First-principles data

According to PW91, zinc blende ZnSe (F$\bar{4}$3m) (ε$_{biax}$ = +1.5% in the (001) plane) has a volume of 23.9 Å³ per atom. Experimentally, unstrained ZnSe (F-43m) has a volume of 22.76 Å³/atom (diffraction).
According to r²SCAN, Ti5Mn7H3 (P3) has a density of 5.64 g/cm³, a cohesive energy of 3.71 eV/atom and a states at Fermi level of 0.56 per eV per atom.